DFT results

Pb3Se2Te (P-3m1, No. 164), under -1.5% of biaxial strain in the (0001) plane ({111} on the underlying cubic axes)
functional: SCAN
calculated width of the largest electronic gap close to EF: 0.324 eV
calculated occupied-unoccupied gap: 0.324 eV

Cd3ZnS4 (P3m1, No. 156), P incorporated on the S sublattice (P_{S}) (site 1 of 4), under -2.4% of biaxial strain in the (0001) plane (on the ordered crystal's own axes), 6.25% P
functional: LDA
remark: doubtful: the moment doesn't fit the electron count, so bands are partly filled on this k-mesh
calculated width of the largest electronic gap close to EF: 0.593 eV
calculated occupied-unoccupied gap: 0.000 eV

In2AlN3 (P3m1, No. 156), neutral O in an interstitial position (O_{i}), 24-atom cell
functional: PBE
calculated width of the largest electronic gap close to EF: 0.491 eV
calculated occupied-unoccupied gap: 0.491 eV

Cd4SSe3 (R3m), Ga substituting for Cd (site 2 of 4), 1 in 16
functional: PBE
calculated width of the largest electronic gap close to EF: 0.504 eV
calculated occupied-unoccupied gap: 0.000 eV

In2Ga2P3As (R3m, No. 160)
functional: r2SCAN
calculated width of the largest electronic gap close to EF: 0.624 eV
calculated occupied-unoccupied gap: 0.624 eV

GaAl2As3 (P3m1), neutral Al vacancy (site 2 of 2), 24-atom cell
functional: LDA
calculated width of the largest electronic gap close to EF: 0.814 eV
calculated occupied-unoccupied gap: 0.000 eV

AuBr (P42/ncm), Pb substituting for Au, under -1.6% of biaxial strain in the (001) plane, 1 in 16
functional: LDA
calculated width of the largest electronic gap close to EF: 0.675 eV
calculated occupied-unoccupied gap: 0.000 eV

hexagonal LiIO3, neutral vacant Li site (Va_{Li}), 30-atom cell
functional: PBE
calculated width of the largest electronic gap close to EF: 3.404 eV
calculated occupied-unoccupied gap: 0.000 eV
experiment: undoped LiIO3 (P63): band gap 4.37 eV (298 K)

HfGeO4 (I41/a), Nb substituting for Hf, 1 in 4
functional: r2SCAN
calculated width of the largest electronic gap close to EF: 2.797 eV
calculated occupied-unoccupied gap: 1.369 eV

InScGa2O6 (R3), Ge substituting for Sc, 1 in 4
functional: AM05
calculated width of the largest electronic gap close to EF: 2.482 eV
calculated occupied-unoccupied gap: 0.000 eV

Al2Se2ClBr (Pmm2), Sb substituting for Se (site 1 of 2), under -1.2% of biaxial strain in the (001) plane (on the ordered crystal's own axes), 12.5% Sb
functional: PBE+D3(BJ)
remark: doubtful: the moment doesn't fit the electron count, so bands are partly filled on this k-mesh
calculated width of the largest electronic gap close to EF: 0.550 eV
calculated occupied-unoccupied gap: 0.000 eV

Mg2GeO4 (Imma, No. 74), neutral vacant O site (Va_{O}) (site 4 of 4), 28-atom cell
functional: HSE06@PBE
calculated width of the largest electronic gap close to EF: 3.449 eV
calculated occupied-unoccupied gap: 3.449 eV
experiment: Mg2GeO4 (spinel, Fd-3m): optical gap 5.1 eV (film, spectroscopic ellipsometry)

InGaZnO4 (R3m), F substituting for O (next to 1 Ga and 3 In), 1 in 16
functional: PBE
calculated width of the largest electronic gap close to EF: 0.822 eV
calculated occupied-unoccupied gap: 0.000 eV
experiment: undoped InGaZnO4 (phase not stated): band gap 3.4 eV

calcite-type GaBO3 (R-3c), neutral O vacancy, 40-atom cell
functional: PBEsol
calculated width of the largest electronic gap close to EF: 3.038 eV
calculated occupied-unoccupied gap: 3.038 eV

MgCdZnO3 (P3m1, No. 156), F incorporated on the O sublattice (F_{O}) (next to 3 Cd and 3 Zn), 1 in 12
functional: PBEsol
calculated width of the largest electronic gap close to EF: 0.670 eV
calculated occupied-unoccupied gap: 0.000 eV

Na2PdC2 (P-3m1), Ir substituting for Pd, 1 in 6
functional: r2SCAN
remark: doubtful
calculated width of the largest electronic gap close to EF: 0.207 eV
experiment: undoped Na2PdC2 (P-3m1): smallest direct gap 2.09 eV (powder, diffuse reflectance)

Ga5AlN6 (P31m, No. 157)
functional: HSE06@PBE
calculated width of the largest electronic gap close to EF: 3.338 eV
calculated occupied-unoccupied gap: 3.338 eV

Sn5SiGe6 (P31m, No. 157), neutral vacant Ge site (Va_{Ge}) (site 3 of 3), 36-atom cell
functional: B3LYP
remark: doubtful: the step to a band edge, which was taken from another method's bands, may not hold here
calculated width of the largest electronic gap close to EF: 0.738 eV
calculated occupied-unoccupied gap: 0.738 eV

Si2N2O (Cmc21)
functional: HSE06@PBE
calculated width of the largest electronic gap close to EF: 6.583 eV
calculated occupied-unoccupied gap: 6.583 eV

SiO2 (C2/c, No. 15)
functional: PBE
calculated width of the largest electronic gap close to EF: 5.949 eV
calculated occupied-unoccupied gap: 5.949 eV
experiment: SiO2 (phase not stated): band gap 9.0 eV (300 K)

NaMgAs (P4/nmm, No. 129), Se incorporated on the As sublattice (Se_{As}), 1 in 8
functional: RPBE
calculated width of the largest electronic gap close to EF: 0.932 eV
calculated occupied-unoccupied gap: 0.000 eV

SnGeO4 (Pmn21, No. 31), neutral vacant O site (Va_{O}) (next to 3 Sn), 24-atom cell
functional: PBEsol
calculated width of the largest electronic gap close to EF: 0.753 eV
calculated occupied-unoccupied gap: 0.753 eV

wurtzite AlN (P63mc), Ga substituting for Al, 1 in 36
functional: HSE06@PBE
calculated width of the largest electronic gap close to EF: 5.532 eV
calculated occupied-unoccupied gap: 5.532 eV
experiment: undoped AlN (wurtzite, P63mc): band gap 6.2 eV (300 K, direct)

rutile GeO2 (P42/mnm, No. 136), P incorporated on the O sublattice (P_{O}), 1 in 16
functional: HSEsol
remark: doubtful: the step to a band edge, which was taken from another method's bands, may not hold here
calculated width of the largest electronic gap close to EF: 0.901 eV
calculated occupied-unoccupied gap: 0.901 eV
experiment: undoped GeO2 (rutile, P42/mnm): optical gap 5.35 eV (direct-allowed transition)

calcite-type InBO3 (R-3c), N substituting for O, 1 in 24
functional: PBEsol
remark: doubtful
calculated width of the largest electronic gap close to EF: 1.647 eV
experiment: undoped InBO3 (calcite type, R-3c): band gap 5.3 eV (powder)

HfSiO4 (F-43m, No. 216), B incorporated on the Si sublattice (B_{Si}), 1 in 4
functional: PBEsol
calculated width of the largest electronic gap close to EF: 4.561 eV
calculated occupied-unoccupied gap: 0.000 eV
experiment: undoped HfSiO4 (amorphous): band gap 6.0 eV

2H-MoSe2 (P63/mmc)
functional: r2SCAN+D3(BJ)
calculated width of the largest electronic gap close to EF: 0.965 eV
calculated occupied-unoccupied gap: 0.965 eV
experiment: band gap 1.14 eV (2H, single crystal, 300 K, photoluminescence)

In2Ga3AlN6 (P3m1, No. 156), O incorporated on the N sublattice (O_{N}) (site 6 of 6), 1 in 24
functional: r2SCAN+D3(BJ)
calculated width of the largest electronic gap close to EF: 0.510 eV
calculated occupied-unoccupied gap: 0.000 eV

WMoO6 (P4mm, No. 99), Nb incorporated on the Mo sublattice (Nb_{Mo}), 1 in 4
functional: PBE
calculated width of the largest electronic gap close to EF: 0.565 eV
calculated occupied-unoccupied gap: 0.000 eV

SnSiC2 (P3m1), neutral Sn vacancy (site 3 of 3), 36-atom cell
functional: HSE06
remark: doubtful: the moment doesn't fit the electron count, so bands are partly filled on this k-mesh
calculated width of the largest electronic gap close to EF: 0.517 eV
calculated occupied-unoccupied gap: 0.000 eV
total magnetization of the cell: 2.444 μ_B
largest on-site spin moment: 0.403 μ_B

Pb3Cd2S3Te2 (Cm, No. 8)
functional: PBE
calculated width of the largest electronic gap close to EF: 0.461 eV
calculated occupied-unoccupied gap: 0.461 eV